At the r2SCAN level, Ag₃Zn₂In (space group P3̄m1, no. 164) shows a magnetic moment per atom of 0.0 μB per atom.
At the r2SCAN+U level, CsLiNpO3 (space group Cmcm) shows a formation enthalpy of -2.7 eV/atom.
At the r2SCAN level, V₃Mn₈Al (space group P3m1, no. 156) shows a Drude plasma frequency of 1.96 eV, an rms electron group velocity at E_F of 1.55 ×10⁵ m/s, a ρ·λ of 26.5 ×10⁻¹⁶ Ω m², a smallest principal plasma frequency of 1.34 eV, a plasma frequency along the direction where it is highest of 2.20 eV and a best-axis ρλ of 22.2 ×10⁻¹⁶ Ω m².
According to r2SCAN+rVV10, HgSn3SbAs (space group P21/m) has a closest Sn–As contact distance of 2.82 Å, a closest Hg–Sn contact distance of 2.92 Å and a closest Hg–Sb contact distance of 2.95 Å.
At the HSE06+D3 level, CO₂ (space group P4₂/mnm, no. 136) shows a V/N of 15 Å3/atom. In experiments on CO2 (Pa-3), the volume is 14.82 Å³/atom (150 K, diffraction).
At the PET-OMat-S (machine-learned potential) level, CoAuCu3In (space group P3m1) shows an elastic stiffness c11 of 182.3 GPa, an elastic stiffness c12 of 98.30 GPa, an elastic stiffness c13 of 75.64 GPa, an elastic stiffness c33 of 194.7 GPa and an elastic stiffness c44 of 14.26 GPa.
According to PBEsol, Pt₅Mg (space group P4/mmm, no. 123) (cell parameters taken from Pt₅Ag) has a calculated bandgap of 0.0 eV.
At the r2SCAN level, Li₄Ag₃SrF₁₂ (space group Im3̄, no. 204) shows an average spin moment per Ag atom including induced moments of 1 Bohr magnetons.
At the r2SCAN shifted to the HSE06 gap + SOC level, Y₂PoO₂ (space group I4/mmm, no. 139) shows a calculated absorption edge offset above E_g of 0.70 eV, a lowest photon energy with direct absorption coefficient α_dir ≥ 10 μm⁻¹ of 2.74 eV, an absorption coefficient at 589 nm from direct transitions of 4.9 per μm and a photovoltaic efficiency limit of a 0.5 μm film from direct optical transitions of 14.0 %.
According to the Bethe-Salpeter equation for an X-ray absorption spectrum (on r2SCAN's bands), Rb2AlOHF5 (space group P2) has an O K-edge XANES first-peak cross section (BSE) of 6.05 Mb.
At the r2SCAN level, ScMgTl₂ (space group P4/mmm, no. 123) shows a Drude plasma frequency of 5.20 eV, an rms electron group velocity at E_F of 8.19 ×10⁵ m/s, a ρ·λ of 15.8 ×10⁻¹⁶ Ω m², a smallest principal plasma frequency of 5.07 eV, a plasma frequency along the direction where it is highest of 5.26 eV and a best-axis ρλ of 15.7 ×10⁻¹⁶ Ω m².
At the r2SCAN+U level, Fe₁₇InO₂₄ (space group Imm2, no. 44) shows a ΔE_hull of 8 meV per atom and a crystal density of 5.24 g/cm³.
According to r2SCAN with HSE06 band edges, N on S's site in Cu2CdGeSe3S (space group Cm) (in the growth that favours it most) has an E_form at the VBM (q = 0) of 3.05 eV and an E_form at the VBM (q = -1) of 3.10 eV.
According to r2SCAN, Sc₂Rh₅AlB₂ (space group P4/mbm, no. 127) has an ε_2^inter(3 eV) of 12 and an ε_2^inter(5 eV) of 12.
According to r2SCAN+U, KMnAs2O7 (space group P-1) has a conduction-band effective mass at 17° from [11̄0] of 0.79 mₑ and a conduction-band effective mass at 18° from [110] of 1.7 mₑ.
According to r2SCAN+rVV10, AgOsOCl4 (space group P-1) has a maximum ρλ over the transport axes of 558 ×10⁻¹⁶ Ω m² and a spin polarization of the current of 22 %.
At the r2SCAN+rVV10 shifted to the HSE06 gap level, AgGa₂AsSe₂ (space group I4̄m2, no. 119) shows a refractive index in the long-wavelength limit of 2.91, an ε_∞ of 8.48, a real refractive index (589 nm) of 3.15, an optical birefringence (λ → ∞) of 0.017, a double refraction for 589 nm light of 0.217 and a lowest photon energy with direct absorption coefficient α_dir ≥ 1 μm⁻¹ of 0.94 eV.
According to r2SCAN, CdZn₇Se₈ (space group F4̄3m, no. 216) has an isochoric specific heat capacity (298 K) of 0.316 J g⁻¹ K⁻¹.
According to r2SCAN with HSE06 band edges, the V_P defect in Ga₃Al₂P₃S₃ (space group Pmm2, no. 25) (1c position, (x, y, z) = (0.5, 0, 0.74)) (remark: further charges may be stable) has a charge-state transition level (+1/+3) referenced to the VBM of 0.16 eV, a charge-state transition level (+1/+3) under the CBM of 2.51 eV, a charge-state transition level (0/+1) referenced to the VBM of 1.12 eV, a charge-state transition level (0/+1) under the CBM of 1.55 eV, a charge-state transition level (-1/0) referenced to the VBM of 1.14 eV and a charge-state transition level (-1/0) under the CBM of 1.53 eV.
According to r2SCAN+U, V3O(PO4)3 (space group P21/m) has a Bader volume averaged over V sites of 7.7 Å3, a Bader volume averaged over P sites of 2.8 Å3 and a Bader volume averaged over O sites of 15.5 Å3.
According to r2SCAN, K₂CuH₂F₈ (space group P2₁/c, no. 14) has an effective hole mass parallel to b of 13 mₑ, a hole effective mass at 4° from the c axis of 18 mₑ and a hole mass 4° off the bc-plane normal of 48 mₑ.
At the MACE-MPA-0 (machine-learned potential) level, YGaGe₂ (space group P4/mmm, no. 123) shows a bulk elastic modulus of 71 GPa.
According to r2SCAN, CaAg2ZnIn (space group Imm2) has a modulus of rigidity (G) of 15.9 GPa, a modulus of elasticity in tension of 43.5 GPa, a Poisson's ratio (μ) of 0.37, a crystal density of 6.65 g/cm³, a bulk modulus (K) of 50.6 GPa and an A_U of 2.5.
According to a dielectric-dependent hybrid + SOC, BaSn0.5Ti0.5O3/LaInO3 on BaSn0.5Ti0.5O3(001) (remark: this method failed a lab check: barrier for electrons) has a band offset CBM(LaInO₃) − CBM(BaSn₀.₅Ti₀.₅O₃) of 0.503 eV.
At the r2SCAN level, Hf3NbCN2 (space group Imm2) shows a V/N of 13 Å3/atom.
At the r2SCAN+rVV10 level, the Sr₄As₂O(001)/trigonal La₂O₃(0001) interface shows a work of separation per unit area of 0.784 J m⁻², a shortest interatomic distance across the interface of 2.43 Å and a potential step due to the interface dipole of 0.238 eV.
According to r2SCAN, Y₂OSe₂ (space group Pnma, no. 62) has a principal component of the electric field gradient at the oxygen site of -0.82 ×10²¹ V/m², an EFG asymmetry parameter η at the O site of 0.16, a magnitude of the O quadrupole coupling constant of 0.508 MHz and a highest nuclear quadrupole resonance frequency of oxygen of 0.152 MHz.
According to PBEsol, D022 VAl₃ has a V/N of 14 Å3/atom.
At the r2SCAN level, a substitutionally disordered alloy of NbₓNi₁₋ₓB (x = 0.233) (space group Cmcm, no. 63) (remark: The cell didn't keep the structure that is given, since its atoms moved up to 1.1 Å from their sites, so its values are those of a distorted form) shows a formation enthalpy of -0.3 eV/atom.
According to r2SCAN with HSE06 band edges, F on O's site in Li2O2 (space group C2/m) (in equilibrium with the phases into which the crystal would decompose) (remark: further charges may be stable) has a ΔH_f (E_F = E_VBM + E_g/2) of 0.62 eV.
At the HSE06 level, the Hᵢ defect in beta-SrCN₂ shows a charge-state transition level (-1/+1) referenced to the VBM of 2.70 eV and a charge-state transition level (-1/+1) under the CBM of 1.68 eV.
At the r2SCAN level, the neutral Ni_Ru defect in Sc₂RuNi (space group Fm3̄m, no. 225) (cell size N_atoms = 32) shows an electronic density of states near the Fermi level (within about 0.4 eV) of 0.479 states/eV per atom.